Simulation summary

crystal  space group  case  functional  remark  result  measured
amorphous Al<sub>0.84</sub>La<sub>0.08</sub>Si<sub>0.08</sub>O<sub>1.54</sub>  -  -  r2SCAN+rVV10  a learned potential made the glass  phonon contribution to the entropy at 300 K 1.70 k_B per atom; zero-point energy per atom 89.5 meV/atom  -
monoclinic Co3 Fe1 O8  Cc, no. 9  -  r2SCAN+U  -  S<sub>vib</sub>(50 K) 6 J/(mol K); S<sub>vib</sub>(100 K) 28 J/(mol K); S<sub>vib</sub>(200 K) 96 J/(mol K); S<sub>vib</sub>(298 K) 168 J/(mol K); S<sub>vib</sub>(600 K) 341 J/(mol K); S<sub>vib</sub>(1000 K) 484 J/(mol K)  -
monoclinic Cl7 Cs2 Nb3 O5  C2/c, no. 15  -  r2SCAN+rVV10  -  C<sub>V</sub> at 50 K 124 J/(mol K); C<sub>V</sub> at 100 K 228 J/(mol K); C<sub>V</sub> at 200 K 328 J/(mol K); C<sub>V</sub> at 298 K 367 J/(mol K); C<sub>V</sub> at 600 K 406 J/(mol K); C<sub>V</sub> at 1000 K 416 J/(mol K)  -
chalcopyrite lithium selenoindate (LiInSe2)  I-42d, no. 122  -  r2SCAN, harmonic  -  upper bound over lower bound of the lowest forbidden phonon frequency range (DFT-r2SCAN, 1 if there is none) 1.27; phonon zero-point energy computed with the r2SCAN functional 33.1 meV/atom; entropy of lattice vibrations at 298 K at the r2SCAN level 141.2 J/(mol K)  LiInSe2 (Pna21): standard entropy = 146.6 J/(mol K) (298.15 K, adiabatic calorimetry)
orthorhombic Er2 Ru3 Si5  Ibam, no. 72  -  r2SCAN  -  hull distance 0.0 meV/atom; DOS at E<sub>F</sub> 0.15 per eV per atom; γ<sub>bare</sub> 3.4 mJ/(mol K²); mass density 8.09 g/cm^3  -
amorphous B70Al30 oxynitride with 32% N  -  -  r2SCAN+rVV10  a learned potential made the glass  phonon contribution to the entropy at 300 K 1.36 k_B per atom; zero-point energy per atom 123 meV/atom  -
tetragonal Fe1 Mo1 Nb2  P4/mmm, no. 123  -  r2SCAN  -  hull distance 64 meV/atom; crystal binding energy relative to isolated atoms 5.81 eV per atom; DOS at E<sub>F</sub> 0.75 per eV per atom; γ<sub>bare</sub> 7.08 mJ/(mol K²); mass density 8.87 g/cm^3  -
tetragonal Pd1 Rh4 Ta5  P4/mmm, no. 123  -  r2SCAN  -  hull distance 42 meV/atom; crystal binding energy relative to isolated atoms 7.02 eV per atom; DOS at E<sub>F</sub> 0.73 per eV per atom; γ<sub>bare</sub> 17.1 mJ/(mol K²); mass density 15.04 g/cm^3; ΔH<sub>f</sub> (incl. SOC) -0.458 eV per atom  -
monoclinic Ag1 Ni1 O6 Pd2  C2/m, no. 12  -  r2SCAN+U  -  DOS at E<sub>F</sub> 0.04 per eV per atom; γ<sub>bare</sub> 0.9 mJ/(mol K²); mass density 6.00 g/cm^3  -
tetragonal Ir1 Rh6 Sc1  P4/mmm, no. 123  -  r2SCAN  -  hull distance 86 meV/atom; crystal binding energy relative to isolated atoms 5.78 eV per atom; DOS at E<sub>F</sub> 0.99 per eV per atom; γ<sub>bare</sub> 18.72 mJ/(mol K²); mass density 12.39 g/cm^3; ΔH<sub>f</sub> (incl. SOC) -0.310 eV per atom  -
orthorhombic Al3 Hf1 Ni1 Ru2 Zr2  Amm2, no. 38  -  r2SCAN  -  hull distance 62 meV/atom; crystal binding energy relative to isolated atoms 5.77 eV per atom; DOS at E<sub>F</sub> 0.60 per eV per atom; γ<sub>bare</sub> 12.69 mJ/(mol K²); mass density 7.85 g/cm^3; ΔH<sub>f</sub> (incl. SOC) -0.688 eV per atom  -
rhombohedral Ta6 Zn7  R-3m, no. 166  -  r2SCAN  -  volume V at T = 300 K 15.39 Å^3/atom; ρ(300 K) 12.81 g/cm^3; static-lattice bulk modulus 178 GPa; bulk modulus K at T = 0 K 176 GPa; bulk modulus K at T = 300 K 173 GPa; heat capacity C<sub>p</sub> at 300 K 316 J/(mol K)  -
amorphous Si58Ca42 oxynitride with 18% N  -  -  r2SCAN+rVV10  a learned potential made the glass  phonon contribution to the entropy at 300 K 1.94 k_B per atom; zero-point energy per atom 89.1 meV/atom  -
Pt3Ni2Au  P4/mmm  (110) surface, 3.9 Å film  PBEsol+DMFT  -  Sommerfeld coefficient γ 56.550 mJ/(mol K²)  -
cubic La12 Ni6 Zn1  Im-3, no. 204  -  PBEsol+DMFT at 600 K with a fixed double counting  -  magnetic-ion character at the poorer band edge in DMFT, set to 0 if gapless or if a wide band determines the gap 0.00 %; electronic heat capacity coefficient by DMFT 48.4 mJ/(mol K²)  -
Y3HgCd3Ga2  P-62m  -  r2SCAN  -  hull distance 0.0 meV/atom; crystal binding energy relative to isolated atoms 3.01 eV per atom; DOS at E<sub>F</sub> 0.32 per eV per atom; γ<sub>bare</sub> 6.75 mJ/(mol K²); mass density 7.67 g/cm^3; ΔH<sub>f</sub> (incl. SOC) -0.611 eV per atom  -